Calculated properties

compound & space group & system & method & result & experiment \\
\hline
Mg3WPt12 & P4/mmm, no. 123 & - & r²SCAN & unit-cell edge length a 3.937 Å; lattice parameter c 15.68 Å & - \\
cubic BaTiO3 & Pm-3m & - & HSE06 & unit-cell edge length a 3.977 Å & a = 4.012 Å (cubic perovskite, phase stable above 393 K) \\
CoIn2 & Fddd & - & r²SCAN & unit-cell edge length a 5.161 Å; lattice parameter b 9.487 Å; lattice parameter c 17.68 Å; crystal density 8.857 g/cm3; mean nearest-neighbour distance 2.657 Å; minimum distance from Co to its nearest neighbors 2.653 Å & a = 5.282, b = 9.402, c = 17.846 Å (diffraction, on the paper's own axes), density 8.68 g/cm³ (CuMg2 type) \\
LiGaS2 & P-4m2, no. 115 & - & r²SCAN & unit-cell edge length a 3.704 Å; lattice parameter c 5.737 Å; crystal density 2.970 g/cm3; mean nearest-neighbour distance 2.319 Å & LiGaS2 (Pna21): density 2.94 g/cm³ (calculated X-ray density) \\
Fe5CoRh2 & I4/mmm, no. 139 & -1.5% equibiaxial strain in (001) & PBEsol & unit-cell edge length a 5.696 Å; lattice parameter c 5.912 Å; crystal density 9.419 g/cm3; mean nearest-neighbour distance 2.498 Å; minimum distance from Fe to its nearest neighbors 2.498 Å; longest center-to-vertex distance in the Fe coordination polyhedron 2.498 Å & - \\
orthorhombic LaGaO3 & Pnma & +1.5% biaxial strain in the (001) plane & r²SCAN & unit-cell edge length a 5.584 Å; lattice parameter b 7.899 Å; lattice parameter c 5.457 Å; crystal density 7.082 g/cm3; mean nearest-neighbour distance 2.072 Å; minimum distance from Ga to its nearest neighbors 1.979 Å & LaGaO3 (perovskite, Pnma): a = 3.875 Å (on the paper's own axes); unstrained LaGaO3 (perovskite, Pnma): density 7.208 g/cm³ (from unit-cell volume) \\
AgCuHgSiSe4 & I-4 & Bi substituting for Hg, 1 in 4 & r²SCAN & unit-cell edge length a 6.018 Å; lattice parameter c 10.83 Å; average of the 4 shortest interatomic distances from the doping site 2.871 Å; relative change in volume per atom 1.796 % & - \\
Po3AsP & P2/c, no. 13 & +2.25% equibiaxial strain in (100) & r2SCAN+D3(BJ) & unit-cell edge length a 9.971 Å; lattice parameter b 8.391 Å; lattice parameter c 7.243 Å; crystal density 8.038 g/cm3; mean nearest-neighbour distance 2.784 Å; minimum distance from P to its nearest neighbors 2.702 Å & - \\
Hf2GaSb3 & P-4m2, no. 115 & - & r²SCAN & unit-cell edge length a 3.911 Å; lattice parameter c 8.677 Å; crystal density 9.906 g/cm3; mean nearest-neighbour distance 2.899 Å; minimum distance from Hf to its nearest neighbors 2.966 Å; longest center-to-vertex distance in the Hf coordination polyhedron 3.088 Å & a = 3.898, c = 8.627 Å (X-ray powder diffraction) \\
CoPtSe4 & P2/m & +1.5% uniaxial strain along [010] & r2SCAN+rVV10 & unit-cell edge length a 4.992 Å; lattice parameter b 3.676 Å; lattice parameter c 6.267 Å; crystal density 8.229 g/cm3; mean nearest-neighbour distance 2.400 Å; minimum distance from Co to its nearest neighbors 2.370 Å & - \\
Sb2Se2Te & R3m & -3% uniaxial strain along [0001] & r2SCAN+D3(BJ) & unit-cell edge length a 4.139 Å; lattice parameter c 28.64 Å; crystal density 6.203 g/cm3; mean nearest-neighbour distance 2.903 Å; minimum distance from Se to its nearest neighbors 2.815 Å; longest center-to-vertex distance in the Se coordination polyhedron 3.011 Å & unstrained Sb2Se2Te (R3m): a = 4.112, c = 29.495 Å (diffraction) \\
MnFe2Ni8 & C2/m, no. 12 & - & PBEsol & unit-cell edge length a 12.59 Å; lattice parameter b 3.504 Å; lattice parameter c 5.540 Å; crystal density 8.964 g/cm3; mean nearest-neighbour distance 2.446 Å; lattice angle β of the conventional cell 105.4 degrees & - \\
Hf2MoPtSi2 & Pmc2_1, no. 26 & Ga_{Si} center (site 1 of 2), site fraction 1/8 & r²SCAN & unit-cell edge length a 3.969 Å; lattice parameter b 7.686 Å; lattice parameter c 6.483 Å; average of the 9 shortest interatomic distances from the doping site 2.728 Å; relative change in volume per atom 0.828 % & - \\
AgSn2Te3 & Immm, no. 71 & +3% [010] uniaxial strain & r²SCAN & unit-cell edge length a 4.338 Å; lattice parameter b 6.341 Å; lattice parameter c 12.97 Å; crystal density 6.777 g/cm3; mean nearest-neighbour distance 3.044 Å; minimum distance from Ag to its nearest neighbors 2.997 Å & - \\
Sc3IrO & R-3c, no. 167 & - & r²SCAN & unit-cell edge length a 6.118 Å; lattice parameter c 14.89 Å; crystal density 7.083 g/cm3; mean nearest-neighbour distance 2.285 Å; minimum atomic pair distance r_min 2.211 Å & - \\
VRh2Ga & I4/mmm, no. 139 & - & r²SCAN & unit-cell edge length a 3.967 Å; lattice parameter c 6.902 Å & - \\
NdFeO3 & Pnma & - & optB86b-vdW & unit-cell edge length a 5.641 Å; lattice parameter b 7.742 Å; lattice parameter c 5.426 Å & a = 5.579 Å (polycrystal, 295 K, powder XRD, on the paper's own axes) \\
Ti8C2N3 & C2/m & - & r²SCAN & unit-cell edge length a 10.49 Å; lattice parameter b 6.050 Å; lattice parameter c 5.179 Å; crystal density 4.824 g/cm3; mean nearest-neighbour distance 2.087 Å; lattice angle β of the conventional cell 109.9 degrees & - \\
SrGaTaO5 & C2/c, no. 15 & - & r²SCAN & unit-cell edge length a 6.913 Å; lattice parameter b 9.239 Å; lattice parameter c 7.483 Å; crystal density 6.363 g/cm3; mean nearest-neighbour distance 1.950 Å; lattice angle β of the conventional cell 114.0 degrees & - \\
Ba3SiO & Imma, no. 74 & - & r²SCAN & unit-cell edge length a 7.564 Å; lattice parameter b 10.78 Å; lattice parameter c 7.573 Å; crystal density 4.908 g/cm3; mean nearest-neighbour distance 2.834 Å; minimum distance from O to its nearest neighbors 2.712 Å & - \\
D023 HfAl3 & I4/mmm, no. 139 & - & HSE06 & unit-cell edge length a 3.983 Å; lattice parameter c 17.145 Å & a = 3.989, c = 17.156 Å (ZrAl3 type) \\
K3Mo10O30 & C2/m, no. 12 & - & SCAN & unit-cell edge length a 18.374 Å; lattice parameter b 7.521 Å; lattice parameter c 9.951 Å; angle between the a and c axes 118.41 degrees & - \\
MgIn2Se4 & R-3m, no. 166 & - & r2SCAN+D3(BJ) & unit-cell edge length a 4.065 Å; lattice parameter c 39.81 Å; crystal density 4.982 g/cm3; mean nearest-neighbour distance 2.568 Å & a = 4.03, c = 39.7 Å \\
MgO & R3m & - & r²SCAN & unit-cell edge length a 3.247 Å; lattice parameter c 31.18 Å; crystal density 2.821 g/cm3; mean nearest-neighbour distance 1.973 Å & MgO (periclase, Fm-3m): density 3.6 g/cm³ (298 K) \\
Pt5InBi & P4/mmm, no. 123 & Cd_{Bi} center, site fraction 1/4 & r²SCAN & unit-cell edge length a 3.992 Å; lattice parameter c 7.924 Å; average of the 8 shortest interatomic distances from the doping site 2.781 Å; relative change in volume per atom -0.737 % & - \\
TiMnGa4 & P4/mmm, no. 123 & - & r²SCAN & unit-cell edge length a 4.374 Å; lattice parameter c 5.327 Å & - \\
Pt2Te & P6_3/mmc, no. 194 & +1.5% [1-100] uniaxial strain & r²SCAN & unit-cell edge length a 3.948 Å; lattice parameter c 8.814 Å; crystal density 14.61 g/cm3; mean nearest-neighbour distance 2.695 Å; minimum distance from Pt to its nearest neighbors 2.695 Å; longest center-to-vertex distance in the Pt coordination polyhedron 2.919 Å & - \\
NaAu3ZrTe4 & P-43m, no. 215 & - & PBEsol & unit-cell edge length a 6.481 Å; crystal density 7.416 g/cm3; mean nearest-neighbour distance 2.759 Å & - \\
CaZn2Al2 & Cmme, no. 67 & Tl_{Al} center (5-fold site), site fraction 1/12 & r²SCAN & unit-cell edge length a 5.914 Å; lattice parameter b 5.928 Å; lattice parameter c 11.15 Å; average of the 5 shortest interatomic distances from the doping site 2.723 Å; relative change in volume per atom 1.709 % & - \\
Cu3Au-type HfRh3 & - & - & vdW-DF-cx & unit-cell edge length a 3.898 Å & a = 3.911 Å (Cu3Au type) \\
LuPtP & Amm2 & - & r²SCAN & unit-cell edge length a 3.793 Å; lattice parameter b 4.074 Å; lattice parameter c 7.049 Å; crystal density 12.23 g/cm3; mean nearest-neighbour distance 2.573 Å; average distance d_avg from Pt to the 3 nearest atoms 2.351 Å & - \\
Eu2O2(SO4) & C2/c & - & HSEsol & unit-cell edge length a 13.694 Å; lattice parameter b 4.138 Å; lattice parameter c 8.015 Å; angle between the a and c axes 107.37 degrees & - \\